Calculated properties

Q: What does DFT-r2SCAN give for N2TiW (P-6m2) (cell parameters taken from HfWN2)?
A: The lowest optical phonon at the zone centre (negative if imaginary) is 170.6 cm⁻¹.

Q: What does r2SCAN+rVV10 give for AlO4V (Cmm2)?
A: The magnetic moment is 0.00 μB per atom.

Q: What does HSE03 give for O6SbTaZn (F-43m)?
A: The computed band gap is 0.51 eV.

Task: estimate the SevenNet-0+D3(BJ) (machine-learned potential) result for a two-dimensional structure of Sb2Se3 (Pnma) (2-layer slab).
Answer: cleavage energy 0.50 J/m²

Task: estimate the LAK result for zinc-blende TeZn.
Answer: volume 30.0 Å³ per atom
In the lab, it shows a volume of 28.22 Å³/atom (diffraction).

Q: What does DFT-r2SCAN give for O6SrTa2 (P-31m)?
A: The formation energy is -3.26 eV per atom.

Task: estimate the DFT-PBEsol result for Cu2TaZr (P-6m2).
Answer: resistivity times mean free path, ρλ (in the basal plane) 13.29 10⁻¹⁶ Ω m², resistivity times mean free path, ρλ (along c) 15.00 10⁻¹⁶ Ω m², Poisson's ratio (Hill average) 0.366, longitudinal speed of sound in a polycrystal 4.273 km/s, transverse speed of sound in a polycrystal 1.963 km/s and elastic Debye temperature 262.4 K

Task: estimate the r2SCAN+rVV10 result for Ag2Ba3Te4 (Cm).
Answer: density 5.78 g/cm³, energy above competing phases 28 meV/atom and cohesive energy 3.98 eV/atom

Q: What does r2SCAN+rVV10 give for CsTlFe2Se4 (Cm)?
A: The density is 5.57 g/cm³, the energy above competing phases is 5 meV/atom and the cohesive energy is 3.69 eV/atom.

Task: estimate the DFT-r2SCAN result for CuLiPdSi (F-43m).
Answer: logarithmic mean energy of the phonons that couple in r2SCAN 14.9 meV, London penetration depth without defects in r2SCAN 29 nm, coherence length without defects in r2SCAN 1406 nm and product of λ and the phonons' mean square energy in r2SCAN 211 meV²

Q: What does DFT-HSE06 give for pyrochlore La2Hf2O7 (Fd-3m)?
A: The volume is 14.2 Å³ per atom.

Task: estimate the r2SCAN+rVV10 result for I2O3Th2 (P-3m1).
Answer: density 7.75 g/cm³, energy above competing phases 113 meV/atom and cohesive energy 6.59 eV/atom

Q: What does DFT-PBEsol give for alpha-rhombohedral B?
A: The lowest optical phonon at the zone centre (negative if imaginary) is 488.7 cm⁻¹, the mean lattice thermal conductivity at 300 K is 113.7 W/(m K), the lattice thermal conductivity across the c axis at 300 K is 86.79 W/(m K), the lattice thermal conductivity along the c axis at 300 K is 167.6 W/(m K) and the mean lattice thermal conductivity at 300 K with a single isotope of each element is 132.7 W/(m K).
When B (phase not stated) is measured, the thermal conductivity is 27 W/(m K) (near room temperature), the thermal conductivity is 27 W/(m K) (crystalline) and the thermal conductivity is 28.6 W/(m K) (polycrystal, 293 K).

Task: estimate the r2SCAN+rVV10 result for BrClPt (Pmn21).
Answer: volume 24.4 Å³ per atom

Q: What does LDA (VWN) give for InP3 (R-3m)?
A: The density of states within about 0.2 eV of the Fermi level is 0.134 states/eV per atom.

Q: What does DFT-r2SCAN give for F6KNaSi (P42/mmc)?
A: The density is 2.72 g/cm³ and the cohesive energy is 4.68 eV/atom.

Task: estimate the DFT-PBEsol result for SrCaNb2O6 (R3) (remark: the magnetic order is undecided).
Answer: magnetic moment 0.20 μB per atom

Task: estimate the DFT-PBE result for wurtzite SZn (P63mc).
Answer: computed smallest direct gap 2.289 eV
Experimentally, it has a band gap of 3.91 eV (2H, 2 K, gap at Gamma).

Task: estimate the DFT-r2SCAN result for GeMg2Ru2 (P4/mbm) (remark: the magnetic order is undecided).
Answer: largest atomic moment 0.30 μB, magnetisation 0.08 T, size of the spin polarisation at Fermi level 43 % and lead of parallel spins over the best other order 0.0 meV per magnetic atom

Task: estimate the r2SCAN+U+rVV10 result for Cl3NaTi (Fddd).
Answer: formation energy -1.95 eV per atom

Q: What does r2SCAN+rVV10 give for Na4Ge2Te5 (P-1)?
A: The density is 4.33 g/cm³, the energy above competing phases is -25 meV/atom and the cohesive energy is 2.99 eV/atom.

Task: estimate the DFT-r2SCAN result for B2BrY2 (P-6m2).
Answer: density 5.56 g/cm³, cohesive energy 5.32 eV/atom and states at Fermi level 0.323 per eV per atom

Task: estimate the DFT-r2SCAN result for LiAgMgS2 (P3m1).
Answer: density 3.63 g/cm³, energy above competing phases 100 meV/atom and cohesive energy 3.48 eV/atom

Task: estimate the DFT-r2SCAN result for Rh5Si3Sr (Cmcm).
Answer: magnetic moment 0.00 μB per atom

Q: What does DFT-r2SCAN give for Na2O6RuV (P1)?
A: The largest atomic moment is 1.20 μB, the magnetisation is 0.00 T and the lead of parallel spins over the best other order is -96 meV per magnetic atom.

Q: What does DFT-PBE give for CuRbS (P63/mmc)?
A: The volume is 24.0 Å³ per atom.

Q: What does r2SCAN+U give for FeO(OH) (I41md)?
A: The largest altermagnetic splitting is 0.41 eV, the mean altermagnetic splitting is 0.071 eV and the lead of the best altermagnetic order over the best other is 19.3 meV per magnetic atom.

Q: What does r2SCAN+rVV10 give for BaSb2S4 (Imm2)?
A: The formation energy is -0.94 eV per atom.

Q: What does DFT-r2SCAN give for Ge9Li10Mn8Ni9 (I-4m2)?
A: The formation energy is -0.35 eV per atom.

Q: What does DFT-PBE give for AlSi2Tm2 (Immm)?
A: The density is 7.12 g/cm³, the energy above competing phases is -15 meV/atom and the states at Fermi level is 0.50 per eV per atom.

Q: What does DFT-r2SCAN give for CrO4Pt (P2/m)?
A: The largest atomic moment is 1.94 μB, the magnetisation is 0.38 T, the size of the spin polarisation at Fermi level is 100 % and the lead of parallel spins over the best other order is 14 meV per magnetic atom.

Q: What does r2SCAN+rVV10 give for AuK (Cmcm)?
A: The density is 6.30 g/cm³ and the cohesive energy is 2.63 eV/atom.